Simulation summary

Compound  Space group  Case  Theory  Result  experimental value
trigonal Ti₂VCN₂  P3m1  -  PET-OMat-S (machine-learned potential)  min. optical phonon freq. at Γ (imag. as negative) 126.1 cm^-1  -
AlB2-type lutetium diboride  -  -  r²SCAN  min. optical phonon freq. at Γ (imag. as negative) 356.5 cm^-1; phonon-induced electrical resistivity parallel to the basal plane at room temperature 10.14 μΩ-cm; c-axis resistivity due to electron-phonon scattering at room temperature 10.41 μΩ-cm; total EPC strength λ 0.371; mean free path of electrons at room temperature 11.95 nm  -
trigonal HgBe₂P₂  P-3m1  -  PET-MAD-S 1.6 (machine-learned potential)  min. optical phonon freq. at Γ (imag. as negative) -50.83 cm^-1  -
GaAl2P2As  I-4m2  -  PBE+D3  min. optical phonon freq. at Γ (imag. as negative) 92.70 cm^-1  -
tetragonal Al₂GaN₃  I4/mmm  -  GGA-PBEsol  min. optical phonon freq. at Γ (imag. as negative) 203.5 cm^-1; average high-frequency dielectric constant 5.985; mean long-wavelength refractive index 2.446; Δn (n_e − n_o) -0.026  Al2GaN3 (alloy, P63mc): refractive index = 2.176 (film, in the basal plane, prism coupling at 632.8 nm)
Ta2MoN3  P-6m2  -  PET-MAD-S 1.6 (machine-learned potential)  min. optical phonon freq. at Γ (imag. as negative) 107.1 cm^-1  -
orthorhombic Ti₂N₂ClBr  Pmm2  -  SevenNet-0+D3(BJ) (machine-learned potential)  min. optical phonon freq. at Γ (imag. as negative) 59.48 cm^-1  -
antifluorite lithium sulphide  -  +4.5% shear, axes [110] and [001]  revPBE  min. optical phonon freq. at Γ (imag. as negative) 288.8 cm^-1  -
δ-titanium dihydride  Fm-3m  -  GGA-PBEsol  min. optical phonon freq. at Γ (imag. as negative) 1164 cm^-1  -
monoclinic CrMnO₄  P2₁/m  -  MACE-MPA-0 (machine-learned potential)  min. optical phonon freq. at Γ (imag. as negative) 52.05 cm^-1  -
cristobalite-type BAsO4  I-4  -  GGA-PBEsol  min. optical phonon freq. at Γ (imag. as negative) 205.9 cm^-1; direction-averaged lattice contribution to the thermal conductivity at room temperature 37.15 W m⁻¹ K⁻¹; phonon thermal conductivity perpendicular to the c-axis at room temperature 39.44 W m⁻¹ K⁻¹; lattice thermal conductivity in the c direction at room temperature 32.58 W m⁻¹ K⁻¹; average lattice thermal conductivity of the isotopically pure crystal at room temperature 37.25 W m⁻¹ K⁻¹  -
tetragonal Hf₂TiNbN₄  I-4m2  -  SevenNet-l3i5 (machine-learned potential)  min. optical phonon freq. at Γ (imag. as negative) 112.6 cm^-1  -
L12 Pt₃Ag  -  -  GGA-PBE  min. optical phonon freq. at Γ (imag. as negative) 116.6 cm^-1  -
hcp nickel  P6₃/mmc  -  GGA-PBE  min. optical phonon freq. at Γ (imag. as negative) 130.9 cm^-1  -
TiRhCoAl  P4mm  -  PET-OMat-S (machine-learned potential)  min. optical phonon freq. at Γ (imag. as negative) 148.8 cm^-1  -
trigonal Hf₂TaC₃  P-3m1  -  r²SCAN  min. optical phonon freq. at Γ (imag. as negative) 99.41 cm^-1  -